{"compound": "Al₂TaTi", "space_group": "P4/mmm", "method": "r2SCAN", "volume [Å³/atom]": 16.3}
{"compound": "ZrAg₂Cl₆", "space_group": "P3̄1c", "method": "DD-r2SCANH with spin-orbit coupling", "excess of the least direct gap over the band gap by DD-r2SCANH [eV]": 0.03}
{"compound": "AlScY₂O₆", "space_group": "P2₁/c", "method": "PBE", "density [g/cm³]": 5.01, "energy above competing phases [meV/atom]": 44, "cohesive energy [eV/atom]": 6.87}
{"compound": "BaMg3In2", "space_group": "P6/mmm", "system": "wavelength: 250, thickness: 10", "method": "PBEsol, from the optical spectrum", "plasma energy of the free electrons [eV]": 4.58}
{"compound": "alpha-HfNI", "method": "rev-vdW-DF2", "theoretical band gap of a free layer [eV]": 1.70}
{"compound": "Ru₃Ta", "space_group": "Pm3̄m", "system": "neutral Ta on the Ru site, Ru-rich case, periodic cell with 32 atoms", "method": "PET-OMAD-S (machine-learned potential)", "formation energy [eV]": 0.96}
{"compound": "Ba₄NI₄F", "space_group": "Pban", "method": "r2SCAN+rVV10", "density [g/cm³]": 5.01, "energy above competing phases [meV/atom]": -5, "cohesive energy [eV/atom]": 4.21}
{"compound": "AlSc₃N₄", "space_group": "P6̄m2", "method": "r2SCANh", "theoretical smallest direct gap [eV]": 2.832}
{"compound": "BiCaNa", "space_group": "P4/nmm", "method": "HSE06", "formation energy [eV/atom]": -0.68}
{"compound": "Pb₃In", "space_group": "Pm3̄m", "method": "linear response in PBEsol", "electron-phonon coupling λ": 1.20}
{"compound": "IrZrSb", "space_group": "Pnma", "method": "r2SCAN+rVV10", "volume [Å³/atom]": 19.0}
{"compound": "HfK₂S₃", "space_group": "C2/m", "method": "G0W0 with the Bethe-Salpeter equation (from r2SCAN)", "energy of the lowest direct exciton by G0W0 and the Bethe-Salpeter equation [eV]": 3.62, "theoretical binding energy of the exciton that the optical gap counts [eV]": 0.53}
{"compound": "AgCo₃Nb₂", "space_group": "R3̄m", "system": "-1.5% uniaxial deformation along [11̄00], cell otherwise fixed", "method": "PBE", "density of states within about 0.2 eV of the Fermi level [states/eV per atom]": 1.581, "spin polarisation near the Fermi level [%]": -19.56, "largest spin moment on one atom [μB]": 1.313, "energy relative to the unstrained cell [meV/atom]": 3.446, "uniaxial stress, positive in tension [GPa]": -4.607}
{"compound": "rock salt MgS", "space_group": "Fm3̄m", "method": "PBE+D3(BJ)", "theoretical band gap [eV]": 2.85}
{"compound": "aurostibite (AuSb₂)", "method": "PET-OMAD-S (machine-learned potential)", "remark": "without LO-TO splitting", "highest zone-center phonon frequency [cm-1]": 158}
{"compound": "LiPt", "space_group": "P-6m2", "method": "PBE", "volume [Å³/atom]": 14.0, "measured": "volume = 13.62 Å³/atom (diffraction)"}
{"compound": "TaB", "space_group": "Pnma", "method": "PBE", "theoretical band gap [eV]": 0.00, "measured": "TaB (Cmcm): band gap = 0 eV (a metal, no gap)"}
{"compound": "CsGeBr₂Cl", "space_group": "Pmn2₁", "method": "r2SCAN+rVV10", "formation energy [eV/atom]": -1.35}
{"compound": "Y3ScO4Br4", "space_group": "Amm2", "method": "vdW-DF3-opt2", "density [g/cm³]": 4.94, "energy above competing phases [meV/atom]": 14}
{"compound": "RuNiSi₄", "space_group": "P4/mmm", "method": "PBE", "volume [Å³/atom]": 14.3}
{"compound": "zinc blende GaAs", "space_group": "F4̄3m", "method": "PET-MAD-S 1.6 (machine-learned potential)", "mean lattice thermal conductivity at 300 K [W/(m K)]": 37.66, "mean lattice thermal conductivity at 300 K with a single isotope of each element [W/(m K)]": 38.53, "measured": "thermal conductivity = 46 W/(m K) (typical value)"}
{"compound": "TlSn2Br5", "space_group": "I4/mcm", "method": "r2SCAN+rVV10", "density [g/cm³]": 5.70, "energy above competing phases [meV/atom]": -17, "cohesive energy [eV/atom]": 2.97}
{"compound": "rhombohedral TaBiBa₂O₆", "method": "a calculation of effective masses (r2SCAN on HSE06's structure, without spin-orbit coupling)", "distance from the holes' edge to the other spin's [eV]": 0.00}
{"compound": "Pd₁₁Co₁₄Lu₃", "space_group": "P4/mmm", "method": "PBEsol", "density [g/cm³]": 11.21, "states at Fermi level [per eV per atom]": 0.92}
{"compound": "TiNa₂TeO₆", "space_group": "P3̄1c", "method": "r2SCAN", "mean surface energy of the equilibrium shape [J/m²]": 0.54, "share of the equilibrium shape on its main form of face [%]": 51, "flatness of the equilibrium shape": 2.93, "elongation of the equilibrium shape": 1, "sphericity of the equilibrium shape": 0.78, "formation energy of a 5 nm particle [eV per atom]": -2.047}
{"compound": "InHf₄C₂S", "space_group": "P6̄m2", "method": "r2SCAN", "formation energy [eV/atom]": -1.16}
{"compound": "BaRh2", "space_group": "Fd-3m", "system": "(111) surface", "method": "r2SCAN", "work function [eV]": 1.99}
{"compound": "schiavinatoite (NbBO₄)", "method": "r2SCAN+rVV10", "volume [Å³/atom]": 8.8, "measured": "volume = 8.81 Å³/atom (diffraction)"}
{"compound": "ThScB₂N₂", "space_group": "Amm2", "method": "r2SCAN", "volume [Å³/atom]": 12.0}
{"compound": "LaB₃O₆", "space_group": "P2₁", "method": "r2SCAN", "shear modulus [GPa]": 113, "Young's modulus [GPa]": 275}
{"compound": "BaKSiP₂", "space_group": "Fmmm", "system": "gap: HSE06, wavelength: 589, thickness: 50", "method": "an independent-particle absorption spectrum (r2SCAN, shifted to HSE06's gap)", "theoretical height of the onset of absorption above the band gap [eV]": 0.06, "spread of the onset of absorption between polarisations [eV]": 0.41, "absorption coefficient at 589 nm [per μm]": 27.32, "limiting solar efficiency of a film 50 nm thick [%]": 18.7, "refractive index at 589 nm": 3.07, "birefringence at 589 nm": 0.479}
{"compound": "rock salt ZrC", "system": "under 1.5 GPa pressure", "method": "PET-OMAD-S (machine-learned potential)", "mean linear thermal expansion coefficient at 300 K [10⁻⁶/K]": 4.277, "mean Grüneisen parameter at 300 K": 1.182, "measured": "ZrC (B1 (NaCl), Fm-3m) at ambient pressure: linear thermal expansion coefficient = 6.7 10⁻⁶/K (MC_x)"}